Computed values

At the rVV10 level, Li2CuSn [F-43m, No. 216] shows a density of states within about 0.2 eV of the Fermi level of 0.269 states/eV per atom and a mean Fermi velocity of 9.738 10⁵ m/s.

At the DFT-PBEsol level, CsCl-type MgLa (+2% uniaxial strain along [001]) shows a density of states within about 0.2 eV of the Fermi level of 0.996 states/eV per atom, a mean Fermi velocity of 3.692 10⁵ m/s, a Drude plasma energy (mean over directions) of 3.805 eV, a Drude plasma energy (in the basal plane) of 3.772 eV, a Drude plasma energy (along c) of 3.872 eV and a resistivity times mean free path, ρλ (mean over directions) of 14.30 10⁻¹⁶ Ω m².

At the MS2 level, NbMo [Pm-3m, No. 221] shows a density of states within about 0.2 eV of the Fermi level of 0.582 states/eV per atom.

According to revPBE, Mo (+2% uniaxial strain along [111]) has a density of states within about 0.2 eV of the Fermi level of 0.633 states/eV per atom, a mean Fermi velocity of 7.774 10⁵ m/s, a Drude plasma energy (mean over directions) of 8.350 eV, a Drude plasma energy (in the basal plane) of 8.334 eV, a Drude plasma energy (along c) of 8.382 eV and a resistivity times mean free path, ρλ (mean over directions) of 6.239 10⁻¹⁶ Ω m². Measurements on Mo (Im-3m) find a product of resistivity and mean free path of 7.7 10⁻¹⁶ Ω m² (film, 295 K, by Fuchs' model, Fuchs-Sondheimer fit of resistivity against thickness). Measurements on unstrained Mo (Im-3m) find a plasma energy of 7.46 eV (Drude fit by eye to infrared optical constants), a plasma energy of 7.5 eV and a plasma energy of 5.78 eV (from infrared Drude fit, optical).

At the DFT (LDA) level, Li [Im-3m, No. 229] shows a density of states within about 0.2 eV of the Fermi level of 0.484 states/eV per atom and a mean Fermi velocity of 8.136 10⁵ m/s.

According to DFT-PBEsol, WMoP3N [Cm, No. 8] has a density of states within about 0.2 eV of the Fermi level of 0.174 states/eV per atom.

According to DFT-PBE, rock-salt LaP [Fm-3m] (+1.5% uniaxial strain along [001], other dimensions held) has a density of states within about 0.2 eV of the Fermi level of 0.099 states/eV per atom.

At the DFT (LDA) level, ZrTiSi2(100) [P21/m, No. 11] (15.4 Å film) shows a density of states within about 0.2 eV of the Fermi level of 0.521 states/eV per atom.

According to PBE+D3(BJ), hexagonal close-packed Ag (started as hcp) has a density of states within about 0.2 eV of the Fermi level of 0.278 states/eV per atom, a mean Fermi velocity of 13.48 10⁵ m/s and an energy relative to the fcc structure of 4.87 meV/atom.

At the DFT-PBE level, TiN shows a density of states within about 0.2 eV of the Fermi level of 0.406 states/eV per atom, a mean Fermi velocity of 7.277 10⁵ m/s, a shear modulus (Hill average) of 184.5 GPa, a Young's modulus (Hill average) of 452.7 GPa, an elastic constant C11 of 570.0 GPa and an elastic constant C12 of 129.1 GPa. Experimentally, it has a shear modulus of 176.2 GPa, a Young's modulus of 440 GPa, a C11 of 625 GPa (cubic) and a C12 of 165 GPa (cubic).

According to DFT-PBE, Mo3Ag [Cmmm, No. 65] has a density of states within about 0.2 eV of the Fermi level of 0.694 states/eV per atom and a mean Fermi velocity of 5.595 10⁵ m/s.

At the DFT-PBEsol level, AlB2-type ZrB2 [P6/mmm, No. 191] shows a density of states within about 0.2 eV of the Fermi level of 0.098 states/eV per atom, a shear modulus (Hill average) of 244.0 GPa, a Young's modulus (Hill average) of 552.7 GPa, an elastic constant C11 of 589.6 GPa, an elastic constant C12 of 54.87 GPa and an elastic constant C13 of 129.1 GPa. When it is measured, the shear modulus is 220 GPa (ceramic), the Young's modulus is 489 GPa (ceramic, 298 K, 99.8% dense), the C11 is 567.8 GPa (single crystal, 300 K), the C12 is 56.9 GPa (single crystal, 300 K) and the C13 is 120.5 GPa (single crystal, 300 K).

At the DFT-PBEsol level, V3Co [Pm-3n, No. 223] (on the lattice of V3Ir) (remark: doubtful) shows a density of states within about 0.2 eV of the Fermi level of 0.821 states/eV per atom.

According to DFT-PBEsol, TiVB2 [P4/mmm, No. 123] has a density of states within about 0.2 eV of the Fermi level of 0.380 states/eV per atom, a mean Fermi velocity of 5.873 10⁵ m/s, a shear modulus (Hill average) of 122.1 GPa, a Young's modulus (Hill average) of 307.8 GPa, an elastic constant C11 of 363.8 GPa and an elastic constant C12 of 207.2 GPa.

At the rSCAN level, Hf4AgIn(100) [C2/m, No. 12] (5.8 Å film) shows a density of states within about 0.2 eV of the Fermi level of 2.309 states/eV per atom.

At the rev-vdW-DF2 level, NbO [Pm-3m, No. 221] shows a density of states within about 0.2 eV of the Fermi level of 0.379 states/eV per atom.

At the DFT-PBEsol level, a freestanding sheet of ZrSeTe (two layers, parallel, Se over Te) shows a density of states within about 0.2 eV of the Fermi level of 0.258 states/eV per atom.

According to DFT (r2SCAN), NbH2 [Fm-3m, No. 225] (on the lattice of VH2) has a density of states within about 0.2 eV of the Fermi level of 0.230 states/eV per atom, a mean Fermi velocity of 7.219 10⁵ m/s, a Drude plasma energy (mean over directions) of 7.444 eV and a resistivity times mean free path, ρλ (mean over directions) of 6.855 10⁻¹⁶ Ω m².

At the DFT-PBEsol level, TiAgGa2 [P3m1, No. 156] (on the lattice of TiAgAl2) shows a density of states within about 0.2 eV of the Fermi level of 0.819 states/eV per atom, a mean Fermi velocity of 2.604 10⁵ m/s, a Drude plasma energy (mean over directions) of 3.892 eV, a Drude plasma energy (in the basal plane) of 4.224 eV, a Drude plasma energy (along c) of 3.123 eV and a resistivity times mean free path, ρλ (mean over directions) of 11.43 10⁻¹⁶ Ω m².

According to DFT-PBE, TaNbN [P3m1, No. 156] has a density of states within about 0.2 eV of the Fermi level of 0.385 states/eV per atom and a mean Fermi velocity of 6.343 10⁵ m/s.

At the DFT-PBE level, rock-salt TaC [Fm-3m, No. 225] shows a density of states within about 0.2 eV of the Fermi level of 0.321 states/eV per atom, a mean Fermi velocity of 9.432 10⁵ m/s, a shear modulus (Hill average) of 218.8 GPa, a Young's modulus (Hill average) of 536.5 GPa, an elastic constant C11 of 720.4 GPa and an elastic constant C12 of 129.7 GPa. As measured, TaC (Fm-3m) has a shear modulus of 220 GPa (B1, 300 K), a Young's modulus of 560 GPa, a C11 of 550 GPa (B1, single crystal, neutron data) and a C12 of 150 GPa (B1, single crystal, neutron data).

At the DFT (LDA) level, B2 MgRh shows a density of states within about 0.2 eV of the Fermi level of 0.608 states/eV per atom, a mean Fermi velocity of 6.103 10⁵ m/s, a Drude plasma energy (mean over directions) of 7.150 eV and a resistivity times mean free path, ρλ (mean over directions) of 7.615 10⁻¹⁶ Ω m².

At the DFT-PBEsol level, VAlNAs [P3m1, No. 156] shows a density of states within about 0.2 eV of the Fermi level of 0.533 states/eV per atom, a mean Fermi velocity of 3.115 10⁵ m/s, a spin polarisation near the Fermi level of 50.36 % and a largest spin moment on one atom of 1.496 μB.

At the DFT-PBEsol level, a (110) film of BeOs2Si (about 8 Å thick (on the ordered crystal's own axes), with Cd for the outermost Be) shows a density of states within about 0.2 eV of the Fermi level of 0.740 states/eV per atom.

According to DFT-PBEsol, Ru2Pt [P-3m1, No. 164] has a density of states within about 0.2 eV of the Fermi level of 1.026 states/eV per atom, a mean Fermi velocity of 5.212 10⁵ m/s, a shear modulus (Hill average) of 172.8 GPa, a Young's modulus (Hill average) of 438.5 GPa, an elastic constant C11 of 598.0 GPa and an elastic constant C12 of 215.2 GPa.

At the DFT-PBEsol level, CdAl2 [Immm, No. 71] shows a density of states within about 0.2 eV of the Fermi level of 0.406 states/eV per atom, a mean Fermi velocity of 12.57 10⁵ m/s, a shear modulus (Hill average) of 15.25 GPa, a Young's modulus (Hill average) of 42.67 GPa, a Poisson's ratio (Hill average) of 0.399 and a longitudinal speed of sound in a polycrystal of 4.242 km/s.

At the DFT (r2SCAN) level, rock-salt ScSe (+1.5% uniaxial strain along [110], other dimensions held) shows a density of states within about 0.2 eV of the Fermi level of 0.616 states/eV per atom, a mean Fermi velocity of 6.475 10⁵ m/s, a Drude plasma energy (mean over directions) of 5.898 eV, a resistivity times mean free path, ρλ (mean over directions) of 9.762 10⁻¹⁶ Ω m², an energy relative to the unstrained cell of 2.136 meV/atom and a uniaxial stress, positive in tension of 2.135 GPa.

According to DFT (LDA), Al (-0.8% biaxial strain in the (111) plane) has a density of states within about 0.2 eV of the Fermi level of 0.383 states/eV per atom, a mean Fermi velocity of 15.01 10⁵ m/s, a Drude plasma energy (mean over directions) of 12.53 eV, a Drude plasma energy (in the basal plane) of 12.43 eV, a Drude plasma energy (along c) of 12.71 eV and a resistivity times mean free path, ρλ (mean over directions) of 4.965 10⁻¹⁶ Ω m². In the lab, unstrained Al (Fm-3m) shows a plasma energy of 14.98 eV, a plasma energy of 12.5 eV (298 K, intraband Drude strength, optical), a plasma energy of 12.3 eV (Drude fit to optical data) and a product of resistivity and mean free path of 7.6 10⁻¹⁶ Ω m² (single crystal, by Fuchs' model, residual resistivity against thickness).

According to DFT (r2SCAN), L12 Ni3Ge [Pm-3m, No. 221] (on the lattice of Ni3Si) (remark: doubtful: the average over energy may be far from the value at the Fermi level itself, and can even change the other way) has a density of states within about 0.2 eV of the Fermi level of 0.531 states/eV per atom and a mean Fermi velocity of 1.625 10⁵ m/s.

At the PBE+D3(BJ) level, a sheet of TiSSe (two layers, parallel, S over Ti) shows a density of states within about 0.2 eV of the Fermi level of 0.248 states/eV per atom and a binding energy of the two layers of 0.439 J/m².

According to PBE+D3, BP [P63/mmc, No. 194] has a density of states within about 0.2 eV of the Fermi level of 0.258 states/eV per atom, a mean Fermi velocity of 10.54 10⁵ m/s and an energy relative to the wurtzite structure of 1199 meV/atom.

According to DFT-PBE, AlB2-type VB2 [P6/mmm, No. 191] (+6.75% shear strain between [0001] and [11-20]) has a density of states within about 0.2 eV of the Fermi level of 0.395 states/eV per atom, a mean Fermi velocity of 4.968 10⁵ m/s, a Drude plasma energy (mean over directions) of 6.106 eV and a resistivity times mean free path, ρλ (mean over directions) of 7.152 10⁻¹⁶ Ω m².